DFT results

* NpO5Tl4 in I4/m: r2SCAN+rVV10 phonon mean free path at 50% cumulative lattice thermal conductivity at 300 K (BTE, r2SCAN) 8.9 nm, four-phonon scattering fraction for heat-carrying modes at 300 K from the Boltzmann transport equation with r2SCAN 17.7 %
* β-HgS in F-43m: hybrid DFT (HSE06) theoretical bandgap energy 0.38 eV; vs measured: HgS (F-43m): optical gap 0.54 eV (film, absorption edge from transmission and reflection)
* CeP2 in Cc: DFT (r2SCAN) E_hull 0.0 meV per atom, atomization energy per atom 4.79 eV per atom, crystal density 5.03 g cm⁻³
* CdAlCl4 in P-1: r2SCAN+rVV10 exfoliation energy 10.7 meV Å⁻², E_exf per atom 32 meV per atom, depth of the monolayer valence band maximum below the vacuum level 6.59 eV, electron affinity of the monolayer 3.05 eV
* Ir2Ru in Immm: DFT (r2SCAN) electronic density of states at the Fermi level N(EF) 0.88 per eV per atom
* Cl9Cr2Cs3 in P63/mmc: r2SCAN+U+rVV10 elastic tensor component C11 31.1 GPa, elastic tensor component C12 11.8 GPa, elastic tensor component C13 7.4 GPa, elastic tensor component C33 30.7 GPa, elastic tensor component C44 8.0 GPa
* CrRh2Sn (101) in I4/mmm, a half-occupied layer of Cr termination above Rh: DFT (r2SCAN) E_surf 2.02 J m⁻²
* Br9Fr3V2 in P63/mmc: r2SCAN+U+rVV10 single-axis rms displacement u_rms (Fr, 0 K) 0.044 Å, single-axis rms displacement u_rms (V, 0 K) 0.048 Å, single-axis rms displacement u_rms (Br, 0 K) 0.052 Å
* BaCuZn2 in R-3m: DFT (r2SCAN) absolute value of the nuclear quadrupole coupling constant of copper 17.4 MHz, frequency of the uppermost Cu NQR line 8.71 MHz, electric field gradient Vzz at Zn 8.03 ×10²¹ V/m², (Vxx − Vyy)/Vzz at the Zn site 0.00, absolute value of the nuclear quadrupole coupling constant of zinc 23.7 MHz, frequency of the uppermost Zn NQR line 7.11 MHz
* C8H6Br4 in P-1: hybrid DFT (HSE06) theoretical lowest direct bandgap 4.30 eV, theoretical band gap including spin-orbit coupling 4.20 eV
* AuBi2Cs3Rb2 in R-3m: r2SCAN+rVV10 shifted to the HSE06 gap long-wavelength refractive index 2.76, high-frequency dielectric constant ε∞ 7.59, 589 nm refractive index 3.94, long-wavelength birefringence 0.562, birefringence at 589 nm 2.013, direct optical absorption onset E_onset at 1 μm⁻¹ 1.67 eV
* B6Ba2CaO12 in R-3c: DFT (r2SCAN) elastic tensor component C11 156 GPa, elastic tensor component C12 52.5 GPa, elastic tensor component C13 26.8 GPa, elastic tensor component C33 56.8 GPa, elastic tensor component C44 6.4 GPa, elastic tensor component C14 4.7 GPa
* Ba2CrFO3 (001) in P4/nmm, F termination above Ba, from the bulk band edges: r2SCAN+U surface electron affinity -0.49 eV
* CaBeO2 in P3121: DFT (r2SCAN) crystal density 3.21 g cm⁻³, ΔE vs. competing phases 33 meV per atom, atomization energy per atom 5.96 eV per atom
* Fe6SbSr in P-6m2: DFT (r2SCAN) ΔEf 0.30 eV per atom
* MgCdSe2 in P3m1: DFT (r2SCAN) V/N 27.6 Å³/atom
* AgCoS2 in R3m: DFT (r2SCAN) Ag 4d orbital occupancy per atom 9.8, occupied Ag 4d band center relative to the valence band maximum -3.86 eV, Co 3d orbital occupancy per atom 7.6, occupied Co 3d band center relative to the valence band maximum -1.69 eV, S 3p orbital occupancy per atom 4.6, occupied S 3p band center relative to the valence band maximum -3.76 eV
* F2INaO2 in Cmcm, electrons in the conduction band: r2SCAN + spin-orbit coupling (S²σ/τ)_max at T = 300 K 17 ×10¹⁰ W/(m K² s), (S²σ/τ)_max at T = 600 K 28 ×10¹⁰ W/(m K² s), (S²σ/τ)_max at T = 900 K 34 ×10¹⁰ W/(m K² s)
* Al2BiLaO6 in P-3m1: GW (G₀W₀@r2SCAN) lowest photon energy hν with α ≥ 10 μm⁻¹ 5.197 eV, optical reflectance for 589 nm light 13.01 %, 589 nm refractive index 2.128, k (589 nm) 0.000, 193 nm refractive index 2.543, k (193 nm) 0.847
* C9H13Ga in P-1: r2SCAN+rVV10 E_hull 127 meV per atom, atomization energy per atom 4.52 eV per atom, crystal density 1.51 g cm⁻³
* SrCaGa2Sn2 in P63/mmc: DFT (r2SCAN) electric field gradient Vzz at Sr 1.47 ×10²¹ V/m², (Vxx − Vyy)/Vzz at the Sr site 0.00, absolute value of the nuclear quadrupole coupling constant of strontium 10.8 MHz, frequency of the uppermost Sr NQR line 1.81 MHz, electric field gradient Vzz at Ca 0.72 ×10²¹ V/m², (Vxx − Vyy)/Vzz at the Ca site 0.00
* Ge3Nb2Si3Ta in C2: DFT (r2SCAN) V/N 15.3 Å³/atom
* K3Al2As3 in P21/m: DFT (r2SCAN) shear elastic modulus 10 GPa, E 26 GPa
* AlCrF5 in Immm: hybrid DFT (HSE06) magnitude of the largest Cr magnetic moment within atomic spheres 3.13 μB
* Ga3MnY2 in P63/mmc: DFT (r2SCAN) magnetization M 0.57 μ_B/atom
* Al3HfIr2NiZr2 in Amm2: DFT (r2SCAN) CIELAB lightness L* 79, CIELAB a* (+ red, − green) -5, yellowness (b*) 2, chroma C* 5
* Ba3CaGe2O8 in P-3m1, electrons in the conduction band: r2SCAN + spin-orbit coupling 300 K Seebeck coefficient when doped to 1e+18 carriers per cubic centimeter -381 μV K⁻¹, 300 K Seebeck coefficient when doped to 1e+19 carriers per cubic centimeter -193 μV K⁻¹, 300 K Seebeck coefficient when doped to 1e+20 carriers per cubic centimeter -58 μV K⁻¹
* CoSiSr in P4/nmm, spin-restricted: DFT (r2SCAN) crystal density 4.23 g cm⁻³, atomization energy per atom 4.14 eV per atom, DOS(EF) 0.482 per eV per atom
* S3SeW2 in R3m, R3m ordering, 5% unlike pairs: rVV10 ΔEf -0.78 eV per atom
* Cu3O4V in I-42m: DFT (r2SCAN) crystal density 5.53 g cm⁻³
* CsInS2 in R-3m: DFT (PBEsol) (remark: without LO-TO splitting) top zone-centre optical mode 277 cm⁻¹
* K3InF6 in Pn-3: DFT (r2SCAN) E(VB) − E(VB−1) 0.00 eV